{"compound": "monoclinic CsLiMoO₄", "space_group": "Cm, no. 8", "experimental value": "CsLiMoO4 (F-43m): electronic permittivity = 2.47 (from refractive indices by prism coupling, on a single crystal)", "method": "r2SCAN", "electronic part of the relative permittivity (εel)": 2.59}
{"compound": "trigonal ordered AlP₀.₅As₀.₅", "space_group": "P3m1, no. 156", "system": "+1.2% biaxial strain in the (0001) plane", "method": "PBE", "strain energy Es [meV/atom]": 3.305, "average in-plane stress (tensile positive) [GPa]": 1.957}
{"compound": "trigonal CaZn₂Sb₂", "space_group": "P-3m1, no. 164", "method": "r2SCAN+SOC", "density of states within about 0.2 eV of the Fermi energy [states/eV per atom]": 0.019}
{"compound": "tetragonal CdF₂", "space_group": "P4₂/mnm, no. 136", "experimental value": "CdF2 (fluorite, Fm-3m): bulk modulus = 100.53 GPa (295 K, isothermal, ultrasonic pulse)", "method": "PBEsol", "bulk elastic modulus [GPa]": 85}
{"compound": "cubic PtO₂", "space_group": "Pa-3, no. 205", "experimental value": "PtO2 (phase not stated): formation enthalpy = -134 kJ/mol (298 K)", "method": "HSE06+D3", "heat of formation [eV per atom]": -0.41}
{"compound": "stillwellite-type BaBPO₅", "method": "r2SCAN", "calculated bandgap [eV]": 6.40}
{"compound": "monoclinic ZnGeBr₂F₂", "space_group": "C2, no. 5", "method": "r2SCAN+rVV10", "volume [Å³ per atom]": 24.1}
{"compound": "rhombohedral KNaSeF₆", "space_group": "R3, no. 146", "method": "r2SCAN", "volume [Å³ per atom]": 16.3}
{"compound": "tetragonal Re₂BeSi₃", "space_group": "I4₁md, no. 109", "method": "r2SCAN", "heat of formation [eV per atom]": -0.44}
{"compound": "hexagonal Ca₃LaGa₈", "space_group": "P6/mmm, no. 191", "method": "r2SCAN", "r2SCAN electron-phonon resistivity at room temperature in the lowest-resistivity direction [μΩ cm]": 46.15, "r2SCAN electrical resistivity anisotropy ratio (max/min)": 1.02, "r2SCAN electron-phonon resistivity at 77 K in the Ziman approximation [μΩ cm]": 8.87, "temperature coefficient of the phonon-limited resistivity at room temperature in r2SCAN [% per K]": 0.351, "Drude momentum relaxation time at room temperature calculated with r²SCAN [fs]": 10.9, "ħω_p (r²SCAN) [eV]": 3.11}
{"compound": "beta-CuCl", "experimental value": "CuCl (zincblende, F-43m): formation enthalpy = -134.7 kJ/mol (298 K)", "method": "PBE", "heat of formation [eV per atom]": -0.42}
{"compound": "orthorhombic KSr₂Ta₃O₁₀", "space_group": "Amm2, no. 38", "method": "HSE06", "heat of formation [eV per atom]": -3.01}
{"compound": "Li8Bi2O7", "space_group": "C2/m", "method": "HSE06", "calculated smallest direct band-gap energy Eg,dir [eV]": 4.22}
{"compound": "cubic Li₃Sb", "system": "+0.5% uniaxial strain along [111]", "experimental value": "Li3Sb (Fm-3m): smallest direct gap = 3.1 eV (film, optical)", "method": "r2SCAN", "calculated minimum vertical band gap [eV]": 3.113}
{"compound": "hexagonal WReB₄", "space_group": "P-6m2, no. 187", "method": "r2SCAN", "heat of formation [eV per atom]": -0.40}
{"compound": "alpha-GeTe", "experimental value": "GeTe (Fm-3m): volume = 26.81 Å³/atom (diffraction)", "method": "LDA", "volume [Å³ per atom]": 26.4}
{"compound": "monoclinic LiMg₂AlSe₄", "space_group": "Pc, no. 7", "system": "Va_Al⁰ center, Al-rich", "method": "r2SCAN", "formation enthalpy [eV]": 6.07}
{"compound": "monoclinic V₃ZrSe₆Te₂", "space_group": "Pm, no. 6", "method": "LDA", "net magnetic moment μ [μB per atom]": 0.20}
{"compound": "tetragonal CuInBr₄", "space_group": "P-42c, no. 112", "method": "an independent-particle absorption spectrum (r2SCAN+rVV10, shifted to HSE06's gap)", "ion-clamped dielectric constant within the independent-particle approximation (IPA)": 3.93, "IPA birefringence Δn(0) in the static limit": 0.033, "static refractive index in the independent-particle approximation": 1.98, "polarization anisotropy of the absorption onset [eV]": 0.05, "calculated optical absorption edge minus bandgap [eV]": 0.05}
{"compound": "tetragonal ordered Cd₀.₅Hg₀.₅Te", "space_group": "P-4m2, no. 115", "method": "PBEsol", "bulk elastic modulus [GPa]": 42}
{"compound": "AlB2-type NbB₂", "method": "PBEsol", "volume [Å³ per atom]": 9.1}
{"compound": "tetragonal Zr₃Te", "space_group": "I-4, no. 82", "method": "r2SCAN", "volume [Å³ per atom]": 23.0}
{"compound": "cubic Cs₂KSbBr₆", "space_group": "Fm-3m, no. 225", "method": "HSE06", "calculated bandgap [eV]": 3.59}
{"compound": "wurtzite ZnS", "space_group": "P6₃mc, no. 186", "system": "started as wurtzite", "experimental value": "band gap = 3.91 eV (2H, 2 K, gap at Gamma)", "method": "r2SCAN", "calculated minimum vertical band gap [eV]": 2.866}